Atomic electron affinity
- lithium: 0.62 eV
- beryllium: no stable anion